At the r2SCAN+rVV10 level, glassy Zn0.64Ga0.36O1.18 (remark: a learned potential made the glass) shows a harmonic heat capacity at 500 K of 0.573 kJ/(kg K) and a harmonic heat capacity at 600 K of 0.590 kJ/(kg K).
At the r2SCAN meta-GGA level, NaLiPd2F6 in R3 shows a magnitude of the Li quadrupole coupling constant of 0.048 MHz and a highest ν_NQR(Li) of 0.024 MHz.
At the HSE06 hybrid DFT level, a (001) film of LaIrGe2 (about 9 Å thick, with Pt for the outermost Ir) shows an electronic DOS in a window of about ±0.2 eV centered on the Fermi energy of 0.334 states/eV per atom.
According to r2SCAN+rVV10, ScTi4Te8 in R-3m has a cell volume per atom of 27.3 Å^3/atom.
At the r2SCAN+rVV10 level, CuAlCl4 in Pna21 shows an avg. on-site spring constant k of Cu of 49 N/m, an avg. on-site spring constant k of Al of 256 N/m and an avg. on-site spring constant k of Cl of 104 N/m.
According to DFT (PBEsol), MgVO3 in Cmcm (temperature: 300) (remark: without scattering by spins) has a κ_L in the highest-conductivity direction (BTE, PBEsol, 300 K) of 11.77 W/m·K, an average κ_L at 300 K without isotope scattering (PBEsol, phonon BTE) of 10.68 W/m·K, an a-axis lattice thermal conductivity at 300 K (BTE, PBEsol) of 11.77 W/m·K, a κ_L along b at 300 K (BTE, PBEsol) of 9.09 W/m·K and a c-axis lattice thermal conductivity at 300 K (BTE, PBEsol) of 11.01 W/m·K.
According to r2SCAN+rVV10, BaSrAs4 in Pm has an ε′(633 nm) of 9.4 and an ε″(633 nm) of 8.8.
At the r2SCAN meta-GGA level, SrPtSnSi2 in I4mm shows a ρλ along the worst axis of 23.3 ×10⁻¹⁶ Ω m².
At the r2SCAN+rVV10 level, C8H8DyNO9 in P-1 (remark: 4f levels left out) shows an energy above the hull (EAH) of 113 meV per atom and a D_calc of 2.61 g/cm3.
At the r2SCAN meta-GGA level, Ba2Pd5Zn12 in R-3m shows a formation enthalpy of -0.37 eV per atom.
According to r2SCAN meta-GGA, Sc2Pt2In3Ge in Cm has a d_NN(Pt–Ge) of 2.54 Å, a d_NN(Pt–In) of 2.71 Å, a d_NN(Sc–Pt) of 2.83 Å and a d_NN(Sc–Ge) of 2.92 Å.
In the lab, Ca2Sb2O7 (Imma) shows a bulk modulus of 154.6 GPa (295 K, high-pressure X-ray diffraction to 9.23 GPa). According to r2SCAN meta-GGA, weberite-type Ca2Sb2O7 has a K_0 of 156 GPa.
According to PET-OMAD-S (machine-learned potential), In5GaAs2Sb4 in C2 (+4.5% biaxial strain in the (001) plane, other dimensions held) has an energy relative to the unstrained structure of 37.36 meV per atom and an average in-plane stress (tensile positive) of 3.870 GPa.
According to r2SCAN+rVV10, Pbcn Mo2C(111) on P4/nmm InBi(001) has a work of separation W_sep of 2.20 J/m2, a minimum interfacial distance of 2.78 Å and a work function difference (Mo2C minus InBi) of -0.25 eV.
At the r2SCAN meta-GGA level, the (10-10) face of Ba3FeN3 in P63/m (outermost layer Ba, subsurface N) shows a sphere-integrated magnetic moment of the topmost iron atoms of 1.51 μ_B.
According to r2SCAN meta-GGA, La2CuO4 in Cmce has a 11 component of the elastic stiffness tensor in Voigt notation of 236 GPa, a 12 component of the elastic stiffness tensor in Voigt notation of 99.6 GPa, a 13 component of the elastic stiffness tensor in Voigt notation of 98.7 GPa, a 22 component of the elastic stiffness tensor in Voigt notation of 259 GPa, a 23 component of the elastic stiffness tensor in Voigt notation of 93.5 GPa and a 33 component of the elastic stiffness tensor in Voigt notation of 165 GPa.
At the r2SCAN+rVV10 level, F-43m SiGe(110) on P21/c Ca3WO6(010) shows a work of separation W_sep of 1.74 J/m2, a minimum interfacial distance of 1.69 Å and a dipole-induced potential shift at the interface of 2.04 eV.
At the r2SCAN+D3(BJ) level, an atomically thin sheet of SnPtO4 in C2/m (3 layers) shows a surface electron affinity χ of 5.20 eV.
According to r2SCAN+rVV10, Ta2CTeS in P3m1 has an ε′(633 nm) of 7.6 and an ε″(633 nm) of 9.8.
At the r2SCAN+U level, Sr2FeWO6 in P21/c shows a m_e* (9° from [001]) of 1.5 mₑ, a m_e* (9° from a*) of 3.4 mₑ and an electron effective mass along b of 3.5 mₑ.
According to r2SCAN meta-GGA, MgS in R3m (remark: signs depend on the cell's orientation) has a r33^el of 0.01 pm/V, a r13^el of 0.18 pm/V, a r51^el of 0.18 pm/V and a r22^el of -0.07 pm/V.
At the r2SCAN meta-GGA level, SrZnIn4 in Cmcm shows a ⟨q_Bader⟩(Sr) of 1.34 e, a ⟨q_Bader⟩(Zn) of -0.31 e and a ⟨q_Bader⟩(In) of -0.26 e.
At the DFT (PBEsol) level, YCo3Al2 in P6/mmm shows a K_0 of 142 GPa.
According to r2SCAN+SOC, HfPtCuIn in F-43m has a formation enthalpy of -0.61 eV per atom.
According to r2SCAN meta-GGA, Ti6Cu8O3 in P-3 has a D_calc of 6.92 g/cm3, an energy of cohesion of 4.90 eV per atom and a DOS at E_F of 0.695 per eV per atom.
According to r2SCAN+rVV10, La4RhIrTe2 in P2/m has an unscreened Drude plasma energy of 3.57 eV, a lowest principal unscreened plasma frequency of 3.43 eV, a position of the lowest plasmon resonance of 12.17 eV, a solar absorptance at zero transmittance of 60 %, a T_lum (film thickness 10 nm) of 35 % and a hyperbolic bandwidth of 0.00 eV.
According to r2SCAN+rVV10 with HSE06 band edges, P63/mmc Ti(10-11) deposited on Imma Zn2SnO4(101) [spinel (111)] (remark: this method failed a lab check: a barrier's change between two metals on one substrate) has a φ_Bn of -0.32 eV and a φ_Bp of 3.14 eV.
According to r2SCAN meta-GGA, Sc2ZrGa2 in P4/mbm has a V_zz(Sc) of -1.20 ×10²¹ V/m², an EFG asymmetry (Sc) of 0.01, a magnitude of the Sc quadrupole coupling constant of 6.37 MHz, a highest ν_NQR(Sc) of 1.37 MHz, a V_zz(Zr) of 5.28 ×10²¹ V/m² and an EFG asymmetry (Zr) of 0.00.
According to r2SCAN+rVV10, Ag2CuSbTe4 in I-42m has an ω_p,mid/ω_p,max (principal values) of 1, a planar-surface α_s of 66 %, a daylight transmittance at a film thickness of 200 nm of 0.00 %, a plasmonic figure of merit −ε′/ε″ at 555 nm of 0.00, a spectral reflectance at 555 nm of 34 % and a 555 nm reflectivity contrast between light polarizations of 4 points.
At the r2SCAN meta-GGA level, Ba3Mg4Sn4 in Immm shows a V_zz(Mg) of 0.47 ×10²¹ V/m², an EFG asymmetry (Mg) of 0.86, a magnitude of the Mg quadrupole coupling constant of 2.24 MHz and a highest ν_NQR(Mg) of 0.606 MHz.
At the r2SCAN+D4 level, an atomically thin sheet of LiTlCl4 in C2/m (1 layer) shows a computed E_g^dir of 2.826 eV.
At the Boltzmann transport at a constant relaxation time (r2SCAN's bands fitted to HSE06's, with spin-orbit coupling) level, Ba2ZnSb2 in Ibam (temperature: 600, bands: hse06, doping: 19) shows a thermopower at 600 K for 10¹⁹ cm⁻³ hole doping within the constant scattering time approximation of 358 μV K⁻¹, a conductivity effective mass m*_c for 10¹⁹ cm⁻³ p-type doping at 600 K of 0.54 mₑ, a Fermi surface complexity factor at a hole concentration of 10¹⁹ cm⁻³ and 600 K of 1.8, a (S²σ)_max for hole doping (CRTA, τ = 10 fs, T = 600 K) of 17.5 μW/(cm K²), a maximum p-type power factor along the best axis at 600 K (τ = 10 fs) of 39.9 μW/(cm K²) and a thermoelectric power factor (PF) anisotropy ratio, best/worst axis, with hole doping optimised for the best axis (T = 600 K) of 14.6.